compound  space group  system  theory  remark  result  experiment
GaCuGeS4  #82  at a temperature of 300 K  DFT (r2SCAN)  -  median mean free path Λ of thermal energy carriers 140 nm; median phonon group velocity (heat-carrying modes) 2.7 km/s; median lifetime of heat-carrying phonons 54 ps  -
NaRb2NF6  #225  -  DFT (r2SCAN)  -  electron effective mass 1.57 m_0  -
Bi12Ni4La  #204  -  r2SCAN+rVV10  -  volume 26 Å^3/atom  -
Zn9Cu2Ni  #2  -  DFT (r2SCAN)  -  reflectance at 450 nm 67 %; reflectance at 550 nm 70 %; reflectance at 633 nm 70 %; reflectance at 650 nm 70 %  -
Rb2CeO3  C2/m  -  DFT (r2SCAN)  -  shear modulus of elasticity 28 GPa; elastic modulus 74 GPa  -
C22H24N2O8  #2  -  r2SCAN+rVV10  -  valence-band separation Ev1 − Ev2 0.45 eV  -
Sc2Se3  #70  -  DD-RSH-CAM with spin-orbit coupling  -  calculated Eg^dir − Eg (DD-RSH-CAM) 0.01 eV  -
IrTaSi  #62  (110) surface plane, t_film = 9.7 Å  DFT (LDA)  -  D(E) averaged from about 0.2 eV below to about 0.2 eV above EF 0.612 states/eV per atom  -
Ga3O7P  #160  F incorporated on the O sublattice, Wyckoff position 9b at (0.21, 0.79, 0.77), most favourable chemical potential limit for the defect  r2SCAN with HSE06 band edges  -  defect formation energy E^f for a mid-gap Fermi level -0.18 eV  -
P-3m1 BaMg2P2(0001) on C2/c NdNbO4(010)  -  -  r2SCAN+rVV10 with HSE06 band edges  4f levels left out  band offset VBM(film) − VBM(substrate) 3.92 eV; band offset CBM(film) − CBM(substrate) 0.49 eV  -
quadruple perovskite Fe4Cu3YO12  #204  -  r2SCAN+U  -  asymmetry parameter of the electric field gradient at Fe 0.00; O-site Vzz 8.13 ×10²¹ V/m²; asymmetry parameter of the electric field gradient at O 0.97; magnitude of CQ(O) 5.03 MHz; highest NQR transition frequency for O 1.34 MHz  -
ordered Hg0.5Cd0.5Te  #160  -  r2SCAN+rVV10  -  electron effective mass in the ab plane 0.027 m_0; c-axis electron effective mass 0.032 m_0  -
CaCuPN  P4/nmm  -  DFT-PBEsol  -  enthalpy of formation -0.8 eV/atom  -
CaCO3  #12  -  HISS+SOC  -  volume 12 Å^3/atom  CaCO3 (R-3c): volume 12.14 Å³/atom (diffraction)
Sr6YAlB6O18  #148  -  hybrid DFT (HSE06)  -  calculated direct band gap 6.85 eV; calculated E_gap with SO coupling 6.82 eV  -
D022 Pt3V  #139  Cd incorporated on the vanadium sublattice, on 1 of 8 sublattice sites  DFT-PBEsol  doubtful: the cells may be in different spin or electronic states, so their differences needn't come from the stated change  total spin moment per cell 0.068 μB; maximum atom-resolved spin moment 0.711 μB  -